crystal & space group & system & functional & remark & result & measured \\
\hline
trigonal AgAlTe$_2$ & P3m1, no. 156 & - & r2SCAN & - & volume 27.0 Å3/atom & AgAlTe2 (I-42d): volume 29.31 Å³/atom (diffraction) \\
monoclinic ScTeSe$_4$ & C2/m, no. 12 & - & r2SCAN+rVV10 & - & plasma frequency ω$_p$ 2.52 eV; Fermi velocity v$_F$ (rms) 3.83 ×10⁵ m/s; interconnect figure of merit ρλ 31.7 ×10⁻¹⁶ Ω m²; ω$_p$,min 2.01 eV; ħω_p (max) 3.08 eV; resistivity scaling figure of merit ρλ for the best axis 22.0 ×10⁻¹⁶ Ω m² & - \\
Cu2ZnSnS4 & Pmn21 & - & r2SCAN + spin-orbit coupling & The undoped crystal's own electrons and holes change the coefficient by 10 μV/K or more up to 10¹⁹ per cm³ at 600 K and up to 10²⁰ at 900 K, and the second set's often at heavier doping and lower temperature too. Those values, of which some even have their sign reversed, hang on the gap, and on giving electrons and holes the same relaxation time. r2SCAN usually makes a gap too narrow. HSE06 gives these bands a gap of 1.22 eV & intrinsic σ/τ at room temperature 0.00076 ×10¹⁸ per Ω m s; intrinsic σ/τ at 600 K 0.091 ×10¹⁸ per Ω m s; intrinsic σ/τ at 900 K 0.55 ×10¹⁸ per Ω m s & - \\
Ba2CdUS6 & C2/m & - & r2SCAN+rVV10 & - & energy above the convex hull 17 meV per atom; E$_{coh}$ 4.75 eV atom⁻¹; mass density 5.21 g/cm^3; formation energy with SOC -1.743 eV atom⁻¹ & - \\
triclinic Bi$_8$Fe$_5$Cr$_3$O$_{24}$ & P1, no. 1 & - & r2SCAN+U & - & energy above the lowest-energy combination of other phases 14 meV per atom & - \\
Ag2SbBr5 & Cm & - & r2SCAN+rVV10 & - & first-neighbor distance r(Ag–Br) 2.54 Å; first-neighbor distance r(Sb–Br) 2.55 Å & - \\
orthorhombic RbMg(NH)(NH$_2$) & Pnma, no. 62 & - & r2SCAN+rVV10 & - & energy above the convex hull 0.0 meV per atom; E$_{coh}$ 3.36 eV atom⁻¹; mass density 2.71 g/cm^3 & - \\
cubic ScHfCoNi & F$\bar{4}$3m, no. 216 & - & r2SCAN & - & Fermi-level density of states g(E$_F$) in the presence of SOC 0.69 per eV per atom; E$_{coh}$ (SOC) 5.19 eV atom⁻¹ & - \\
OsTeS & P213 & - & r2SCAN & - & mass density 10.47 g/cm^3; energy above the lowest-energy combination of other phases 89 meV per atom; E$_{coh}$ 4.65 eV atom⁻¹ & - \\
rhombohedral Y$_4$Cu$_2$ZnGa & R$\bar{3}$m, no. 166 & Ge$_{\mathrm{Ga}}$ center, on 1 of 4 sublattice sites & PET-OMat-S (machine-learned potential) & - & substitution energy -0.45 eV & - \\
cubic Ca$_6$SnO$_8$ & Fm$\bar{3}$m, no. 225 & Li$_{\mathrm{Ca}}$ center & r2SCAN with HSE06 band edges & - & no. of unpaired e⁻ (charge +2) 1; no. of unpaired e⁻ (charge +1) 0.00; no. of unpaired e⁻ (charge 0) 1; no. of unpaired e⁻ (charge -1) 0.00 & - \\
orthorhombic CaSe$_2$O$_5$ & Pbca, no. 61 & Li$_{\mathrm{Ca}}$ center & DD-RSH-CAM & - & ε(0/-) − E$_v$ 1.71 eV; E$_c$ − ε(0/-) 4.87 eV & - \\
(100)-oriented tetragonal Mn$_2$CoAl$_3$ surface & P4/mmm, no. 123 & Mn$_2$Co termination above 3 Al & r2SCAN & - & workfunction 3.96 eV & - \\
Ca3Ni2Ga3 & C2/m & - & r2SCAN+rVV10 & - & density of states N(E) averaged over approximately E$_F$ ± 0.2 eV 0.471 states/eV per atom & - \\
CsNa2As & R-3m & - & PBEsol & doubtful: the gap is so narrow that the bands may be crossed or inverted & computed electronic band gap 0.11 eV & - \\
trigonal NaInCl$_3$ & P$\bar{3}$1m, no. 162 & - & HSE06 & - & computed electronic band gap 3.99 eV & - \\